DFT results

Crystal	Space group	Case	experiment	Method	Remark	Result
Bi2Te2S on GeH	-	-	-	HSE06 with r²SCAN's spin-orbit shift	-	theoretical lower sheet's gap 1.95 eV
BaMgH4	Cmcm	electrons	-	HSE06+SOC	-	highest power factor over relaxation time (with a coefficient of at least 100 microvolt per K, 300 K) 8.0 ×10¹⁰ W/(m K² s)
amorphous Ge49Se29Te17S5	-	-	-	r²SCAN+rVV10	a learned potential made the glass	density 4.991 g/cm³; Young's modulus 30.526 GPa; mean coordination 2.997; mean bond length 2.562 Å; formation energy -0.064 eV/atom
Pd8As2Te	C2/m	-	-	r2SCAN	-	absorption of a small sphere in water (400 to 700 nm) 18 μm²/μm³; absorption of a small sphere in water (700 to 1350 nm) 5.2 μm²/μm³
1T-TaSe2	-	-	TaSe2 (P63/mmc): plasma energy = 0.746 eV (along c, from the spectral weight below 2,000 cm⁻¹, by infrared reflectivity, on a single crystal)	r²SCAN+rVV10	-	unscreened plasma energy of free electrons 4.46 eV; least unscreened plasma energy over polarisations 2.33 eV; lowest plasmon 21.02 eV; plasmonic quality −ε1/ε2 at 633 nm 0.24; sunlight absorbed by an opaque piece 54 %
NaNCO	R3m	-	-	GW (G0W0@PBE)	-	theoretical band gap 7.63 eV
Bi2CuSbO6	P2_1/c	interstitial hydrogen (H(i))	-	HSE06	-	transition level above valence band (+1/-1) 2.14 eV; transition level below conduction band (+1/-1) 0.74 eV
ZrAuAgZn	Imm2	-	-	r2SCAN	-	lattice constant a 4.634 Å; lattice constant b 4.635 Å; lattice constant c 6.570 Å; density 10.86 g/cm³; mean distance to the nearest neighbour 2.840 Å; mean distance from Zr to its 8 nearest neighbours 2.840 Å
CdHg2Mn2O5	R3m	cell parameters taken from CdHg2Zn2O5	-	PBEsol	-	density of states within about 0.2 eV of the Fermi level 0.299 states/eV per atom; spin polarisation near the Fermi level 61.16 %; largest spin moment on one atom 4.014 μB
BaTe3	Pmma	-	-	r²SCAN+rVV10	-	electrons per atom (filled shells, Ba 5p) 6.0; band centre from the Fermi level (filled shells, Ba 5p) -13.72 eV; electrons per atom (filled shells, Te 5s) 1.9; band centre from the Fermi level (filled shells, Te 5s) -11.03 eV; electrons per atom (filled shells, Te 5p) 4.5; band centre from the Fermi level (filled shells, Te 5p) -2.57 eV
Ca2RuGaN	P4/mmm	-	-	r2SCAN	-	colour CIELAB (L*) 86; colour CIELAB (a*) -1; colour CIELAB (b*) 0.00; colour CIELAB (C*) 2
Au7In2SnBi2	C2/m	-	-	r2SCAN	-	plasma frequency 5.63 eV; rms Fermi velocity 8.35 ×10⁵ m/s; resistivity times mean free path 13.9 ×10⁻¹⁶ Ω m²; lowest plasma frequency 3.24 eV; highest plasma frequency 6.76 eV; resistivity times mean free path along best axis 10.1 ×10⁻¹⁶ Ω m²
SrCu3As2	C2/m	-	-	r2SCAN	-	coherence length without defects in r2SCAN 1707 nm; London penetration depth without defects in r2SCAN 73 nm; product of λ and the phonons' mean square energy in r2SCAN 74 meV²; logarithmic mean energy of the phonons that couple in r2SCAN 9.9 meV
MgB2O4	Pbcn	-	MgB2O4 (phase not stated): refractive index = 1.66 (at 589 nm, greatest principal value)	HSE06, on the structure from r²SCAN+rVV10, of the electrons alone, at long wavelengths	-	birefringence in HSE06 0.099; refractive index in HSE06 1.620
Ba2BiAs	Cmcm	-	-	r²SCAN+rVV10	-	absorption of a small sphere in water (400 to 700 nm) 8.3 μm²/μm³; absorption of a small sphere in water (700 to 1350 nm) 3.2 μm²/μm³
CsZn2CrBr8	R-3	-	-	r²SCAN+U+rVV10	-	electrons per atom (filled shells, Cs 5p) 6.0; band centre from the valence band top (filled shells, Cs 5p) -6.71 eV; electrons per atom (filled shells, Zn 3d) 10; band centre from the valence band top (filled shells, Zn 3d) -5.94 eV; electrons per atom (filled shells, Cr 3d) 4.5; band centre from the valence band top (filled shells, Cr 3d) -2.72 eV
Li2GeTe3	Cmc2_1	-	-	HSEsol	-	static dielectric constant 8.4
YGaH6	Fm-3m	-	-	AK13	-	mean electronic relative permittivity 3.198; long-wavelength refractive index (mean over directions) 1.788; birefringence (extraordinary less ordinary index) 0.000
Ge3N4	P6_3/m	temperature: 300	-	Boltzmann equation in PET-MAD, on a structure that the potential relaxed and DFT didn't	-	mean lattice thermal conductivity at 300 K by the Boltzmann equation in a learned potential 55.92 W/(m K); lattice thermal conductivity in its best direction at 300 K by the Boltzmann equation in a learned potential 100.94 W/(m K); lattice thermal conductivity in its worst direction at 300 K by the Boltzmann equation in a learned potential 33.41 W/(m K); ratio of the best direction's lattice thermal conductivity to the worst's at 300 K by the Boltzmann equation in a learned potential 3.02; mean lattice thermal conductivity with one isotope of each element at 300 K by the Boltzmann equation in a learned potential 65.04 W/(m K); mean width of the phonons, as a share of their frequency, at 300 K by the Boltzmann equation in a learned potential 0.23 %
BaSr2Al2Sn2	Immm	-	-	r2SCAN	-	nearest neighbours (Al–Al) 2.57 Å; nearest neighbours (Al–Sn) 2.75 Å; nearest neighbours (Sr–Al) 3.49 Å; nearest neighbours (Ba–Al) 3.66 Å
CsNaFe9(PO4)6F2	P-1	-	-	HSE06	-	theoretical band gap 3.46 eV
Ta3NbIn2C2	P3m1	-	-	r2SCAN	-	mean Bader basin volume (Ta) 14.5 Å³; mean Bader basin volume (Nb) 14.3 Å³; mean Bader basin volume (In) 22.1 Å³; mean Bader basin volume (C) 11.2 Å³
NaHS4	P-1	-	-	r²SCAN+rVV10	-	electron mass (at 20° from [1−10]) 1.9 m_e; electron mass (at 18° from [110]) 5.1 m_e; electron mass (at 2° from the normal to the ab plane) 43 m_e
NaMgCuSe2	P2/c	-	-	LDA	doubtful	hole mass (harmonic mean over directions) 0.852 m_e